First-principles data

Task: estimate the HSE06+BSE result for SiGeO4 (space group Cc) (+1.6% biaxial strain in the (001) plane).
Answer: EB of the lowest-lying direct exciton 1.407 eV and n(589 nm) with excitonic effects 1.607

Q: What does r2SCAN+SOC give for AgAuAl2Te4 (space group I-42m)?
A: The spin splitting ΔEVB is 2 meV, the α (VB spin splitting) is 0.19 eV Å, the conduction band spin-splitting energy is 5 meV and the spin-splitting coefficient α for conduction electrons is 0.46 eV Å.

Q: What does r2SCAN give for Zr6AlTe2 (space group P-62m)?
A: The dν/dP of the highest-wavenumber mode is 4.0 cm-1/GPa, the Grueneisen coefficient of the highest-lying vibrational mode is 1.07, the minimum mode Grüneisen parameter for frequencies at or above 50 cm-1 is 1.01 and the bulk modulus is 113 GPa.

Q: What does PBEsol+D3(BJ) give for the (010) face of AgCd2GaSe4 (space group Cm) (10.4 Å film) (remark: doubtful: it includes the strain energy of another functional's geometry)?
A: The specific surface energy is 0.53 J/m^2.

Task: estimate the r2SCAN result for Sc4RhZn2Ga (space group R-3m).
Answer: resistivity–mean free path product along the worst axis 19.3 ×10⁻¹⁶ Ω m²

Q: What does r2SCAN give for BaAu6Ge3 (space group R3)?
A: The wavelength of the dip in reflectivity is 700 nm and the reflectivity at the bottom of the spectral dip is 55 %.

Q: What does HSE06 give for La4BiSb2P (space group P2/m)?
A: The computed band gap with SOC is 0.00 eV.

Task: estimate the r2SCAN+rVV10 result for Ba2RuIrGe2 (space group P-4m2).
Answer: average interband contribution to Im(ε) in the 800–2500 nm range 16

Task: estimate the HISS+SOC result for Ba4Sr3Ca2 (space group C2/m).
Answer: computed energy gap 0.00 eV

Task: estimate the r2SCAN+rVV10 result for the (001) surface of Rb2SrB3CN2 (space group C2).
Answer: specific surface energy 0.25 J/m^2

Q: What does HSE06 give for vacancy-ordered double perovskite Rb2PtBr6 (space group Fm-3m)?
A: The computed direct gap Eg^dir is 2.11 eV, the computed band gap with SOC is 2.03 eV and the computed direct band gap with SOC is 2.14 eV.

Task: estimate the r2SCAN result for Nb3TcO10 (space group I4/mmm).
Answer: E_f -2.54 eV per atom

Task: estimate the AM05+SOC result for MgZn2Ir (space group Fm-3m).
Answer: E_f -0.23 eV per atom

Q: What does r2SCAN give for FrLiZnS2 (space group I-4m2)?
A: The main component Vzz of the EFG tensor at Fr is -12.8 ×10²¹ V/m², the asymmetry parameter of the electric field gradient at Fr is 0.00, the main component Vzz of the EFG tensor at Li is -0.011 ×10²¹ V/m², the asymmetry parameter of the electric field gradient at Li is 0.00, the magnitude of CQ(Li) is 0.010 MHz and the highest ν_NQR(Li) is 0.005 MHz.

Q: What does r2SCAN+rVV10 give for K2AuSb (space group Cmcm)?
A: The density of states effective mass for electrons is 0.43 m₀, the NC (300 K) is 7e+18 per cm³, the gap to the next-higher conduction band is 0.40 eV, the hole effective mass is 1.6 m₀, the valence-band density-of-states effective mass is 1.5 m₀ and the effective density of states at the valence band edge at 300 K is 4.8e+19 per cm³.

Q: What does r2SCAN give for He in an interstitial position in Gd2OsAg (space group P4/mmm)?
A: The binding energy of an extra helium atom to the host lattice is -1.68 eV, the excess volume of the cell with one added He atom over the pristine cell is 11.4 Å^3 and the change in total magnetic moment of the cell on adding one He atom is -0.40 μ_B.

Task: estimate the r2SCAN+U and HSE06 result for CaCrF5 (space group C2/c).
Answer: static dielectric constant 5.5

Task: estimate the r2SCAN with HSE06 band edges result for AlGaN2 (000-1) with a Pt5Ga3 overlayer (remark: this method failed its lab check).
Answer: ΦBn 2.32 eV and ΦBp 1.87 eV

Q: What does HSE06 give for monoclinic InSe (space group C2/m)?
A: The computed direct gap Eg^dir is 1.86 eV and the computed band gap with SOC is 1.58 eV.
Experimentally, InSe (layered bulk crystal, polytype not specified, R3m) has a band gap of 1.35 eV (optical transmission). Experimentally, InSe (rhombohedral, R3m) has a smallest direct gap of 1.35 eV.

Task: estimate the HSE06+SOC result for CdS0.375Se0.5625Te0.0625/Cd0.375Mg0.625Se on ZnTe(001).
Answer: band offset CBM(second layer) − CBM(first layer) 0.652 eV, band offset VBM(first layer) − VBM(second layer) 0.431 eV, computed energy gap of the first layer 1.43 eV and computed energy gap of the second layer 2.51 eV

Q: What does Boltzmann equation in r2SCAN give for tetragonal perovskite PbTiO3 (temperature: 300)?
A: The r2SCAN BTE lattice thermal conductivity at 300 K, averaged over x, y and z is 5.74 W/m·K, the lattice thermal conductivity along the least conductive direction at 300 K (r2SCAN) is 3.95 W/m·K, the lattice thermal conductivity anisotropy κ_max/κ_min at 300 K (r2SCAN) is 1.7, the mean phonon Γ/ω (r2SCAN, 300 K) is 3.6 % and the relative coherence contribution to the lattice thermal conductivity at 300 K (BTE, r2SCAN) is 6.55 %.
In the lab, PbTiO3 (P4mm) shows a thermal conductivity of 2 W/(m K) (single crystal).

Task: estimate the r2SCAN+rVV10 result for Ba3Zn2Bi4 (space group C2/m).
Answer: absorption cross section per unit volume of a small sphere in water from 400 to 700 nm 9.6 μm²/μm³ and absorption cross section per unit volume of a small sphere in water from 700 to 1350 nm 2.1 μm²/μm³

Task: estimate the r2SCAN+rVV10 result for Ga2Se5 (space group I4/m) (at 300 K).
Answer: ω at 50% κph accumulation 41 cm^-1 and ω at 90% κph accumulation 104 cm^-1

Q: What does r2SCAN+rVV10 give for Zr2NbSe6 (space group C2/m)?
A: The K0 is 36 GPa.